Computed values

Crystal, Space group, System, expt., Theory, Remark, Result
C8H20AuF6N4P, C2/m, at 1 GPa, -, rVV10, doubtful, electron band mass 1.69 m_e
Fe2O(CO3)2, "C2/c, no. 15", -, -, r²SCAN+U+rVV10, -, θCW -781 K
Y6Mg23Zn, "Fm-3m, no. 225", -, -, r2SCAN meta-GGA, -, Re εr at 633 nm wavelength -11; imaginary part of the relative permittivity at 633 nm 21
Rb6Bi2SC4O16, "Fd-3, no. 203", -, -, r2SCAN meta-GGA, -, ρ 4.064 g/cc; mean NN distance 1.715 Å; a-axis lattice constant 16.06 Å; average of the 6 shortest interatomic distances from the Rb site 2.908 Å
YRh2P2, "P4/nmm, no. 129", -, -, r2SCAN meta-GGA, -, interband contribution to ε2 at 0.5 eV 40; interband contribution to ε2 at 0.75 eV 29; interband contribution to ε2 at 1 eV 20; interband contribution to ε2 at 1.25 eV 18; interband contribution to ε2 at 1.5 eV 18; interband contribution to ε2 at 2 eV 16
Nd2O3, C2/m, -, Nd2O3 (P321): volume 15.35 Å³/atom (diffraction), r2SCAN meta-GGA, -, mean atomic volume 15.1 A^3/atom
ordered Cd0.6Hg0.4S, "I-4m2, no. 119", -, -, r2SCAN meta-GGA, -, lowest zone-center optical phonon frequency (negative if imaginary) 20.92 cm^-1
Dy2Rh3Si5, "Ibam, no. 72", -, -, r2SCAN meta-GGA, -, avg. Im ε_inter for λ from 800 to 2500 nm 32
C10H4Cl5NO2S, "P-1, no. 2", -2% uniaxial strain along [001], -, rVV10, without LO-TO splitting, highest-frequency Γ mode without LO–TO splitting 3125 cm^-1
Fd-3m Si(100) on P4/nmm SnO(001), -, -, -, r²SCAN+rVV10 with HSE06 band edges, -, valence band lineup (Si measured from SnO) -0.30 eV; conduction band lineup (Si measured from SnO) 0.57 eV
interface between Na and InAs (110), -, -, -, r²SCAN with HSE06 band edges, this method failed a lab check: a barrier's change between two contacts on one III–V crystal; this method failed a lab check: a barrier's change between two nitrides or other such compounds on Si or Ge, n-type barrier height -0.696 eV; p-type barrier height 0.945 eV
K2SeBr2F4, "I4/mmm, no. 139", -, -, HSE06 hybrid DFT, -, calculated band gap 2.61 eV
Pd2Au3In, Fddd, -, -, r2SCAN meta-GGA, -, mean atomic volume 17.0 A^3/atom
RbLi(NH2)2, "Pnma, no. 62", mobile electrons, -, HSE06 + spin-orbit coupling, -, highest power factor normalised by the relaxation time at 300 K 2.8 ×10¹⁰ W/(m K² s); highest power factor normalised by the relaxation time at 600 K 8.1 ×10¹⁰ W/(m K² s); highest power factor normalised by the relaxation time at 900 K 14 ×10¹⁰ W/(m K² s)
La3Cu8Zn, P3m1, -, -, r2SCAN meta-GGA, -, zz component of the Zn electric-field-gradient tensor in its principal axis system -0.47 ×10²¹ V/m²; EFG asymmetry parameter η at the Zn site 0.00; Zn NQCC (absolute value) 1.39 MHz; highest nuclear quadrupole resonance frequency of zinc 0.417 MHz
WPt2, "Immm, no. 71", -, -, revTPSS, -, calculated band gap 0.00 eV
NbRh3In2, P4/mmm, -, -, r2SCAN meta-GGA, -, B0 187 GPa
Hf3Pd4Bi2Sb2, "I-42m, no. 121", -, -, r2SCAN meta-GGA, -, shortest Pd–Sb distance 2.68 Å; shortest Hf–Pd distance 2.70 Å; shortest Pd–Bi distance 2.82 Å
Sc8In, "I4/mmm, no. 139", -, -, r2SCAN meta-GGA, -, DOS at EF 1.04 per eV per atom
Cu3VTeS3, "R3m, no. 160", -, -, r2SCAN meta-GGA, signs depend on the cell's orientation, electro-optic tensor element r13 1.28 pm/V; electro-optic tensor element r33 0.92 pm/V; electro-optic tensor element r51 0.75 pm/V; electro-optic tensor element r22 0.13 pm/V
CrSnO4, "C2/m, no. 12", -, -, r²SCAN+U, -, square root of the a-axis mean-square displacement of O at 298 K 0.078 Å; rms displacement of O along the b axis at 298 K 0.070 Å; square root of the c-axis mean-square displacement (MSD) of O at 298 K 0.064 Å
WNi, Cmcm, -, -, r2SCAN meta-GGA, -, lowest zone-center optical phonon frequency (negative if imaginary) 79.15 cm^-1
BiGaCr2S6, "P2_1/m, no. 11", -, -, r²SCAN and PBEsol+U, -, highest infrared-active longitudinal optical mode frequency 420 cm^-1
Cd2(SeO3)F2, "Pnma, no. 62", -, -, r2SCAN meta-GGA, -, effective mass of holes in the a direction 2.8 m_e; hole effective mass along b 5.1 m_e; hole mass parallel to the c-axis 18 m_e
Sc6SbP2Se3, "C2/m, no. 12", -, -, r2SCAN meta-GGA, -, avg. Im ε_inter for λ from 800 to 2500 nm 16
RbCrCl3, C2/c, "(110) surface, 12.0 Å film", -, DFT (PBEsol), not the ground state, maximum site-projected spin moment 3.477 Bohr magnetons
Cs2Mn3InF12, R-3m, -, -, r²SCAN+U, -, PDOS(EF) of manganese 3d orbitals per eV per atom of Mn 0.058; PDOS(EF) of indium 5s orbitals per eV per atom of In 0.00; PDOS(EF) of indium 5p orbitals per eV per atom of In 0.00; PDOS(EF) of fluorine 2p orbitals per eV per atom of F 0.007
Zn2Cr2O7, "C2/c, no. 15", -, -, r²SCAN+U, -, calculated band gap of the insulating spin channel 2.91 eV
Bi3Sb2Te2, "C2/m, no. 12", -, -, r²SCAN+rVV10, "metallic, and in good metals electrons carry most of the heat", bulk/shear modulus ratio 3.05; longitudinal sound velocity 2.70 km/s; S-wave velocity VS 1.29 km/s; Debye sound velocity vD 1.45 km/s; Debye temperature TD 132 K; minimum lattice thermal conductivity 0.28 W m⁻¹ K⁻¹
AgInTe2, I-42d, -, volume 33.02 Å³/atom (diffraction), r2SCAN meta-GGA, -, mean atomic volume 34.1 A^3/atom
K3NaS4O10, "Pm, no. 6", -, -, BLYP, doubtful: it includes the strain energy of another functional's geometry, ΔEf -1.55 eV per atom
KCuTe, "P6_3/mmc, no. 194", (11-24) surface plane, -, r²SCAN+rVV10, -, E_surf 0.45 J m⁻²